Computed values

r²SCAN+rVV10 shifted to the HSE06 gap predicts that Cs₂SSe₂Si in C2/m, No. 12 has an onset of direct absorption at 1 per μm of 3.94 eV, a computed onset above band gap of 0.34 eV, an onset of direct absorption at 10 per μm of 4.25 eV, a direct absorption at 589 nm of 0.00 per μm and an efficiency of an ideal solar cell 0.5 μm thick by direct absorption of 0.1 %.
r²SCAN+rVV10 gives O₄Ru in C2/c, No. 15 a field gradient Vzz (Ru) of -0.25 ×10²¹ V/m², a field gradient's asymmetry (Ru) of 0.67, a quadrupole coupling size (Ru) of 2.81 MHz and a highest NQR line (Ru) of 0.786 MHz.
r2SCAN meta-GGA predicts that GaP in P4₂/mnm, No. 136 has a highest phonon frequency of 414 cm-1, a highest longitudinal phonon frequency at gamma of 414 cm-1, a mean phonon frequency of 245 cm-1, a Debye temperature of the mean phonon frequency of 469 K, a widest phonon gap of 31 cm-1 and a zero point energy of 45.5 meV/atom. In the lab, GaP (F-43m) shows a Debye temperature of 444 K (from the low-temperature elastic constants, on a single crystal). In the lab, GaP (zincblende, F-43m) shows a zone-centre LO phonon of 402 cm⁻¹ (298 K).
TPSS gives Mg₂Pb₂Se₅Sn in I4mm, No. 107 (remark: doubtful: it includes the strain energy of another functional's geometry) an energy of formation of -0.8 eV per atom.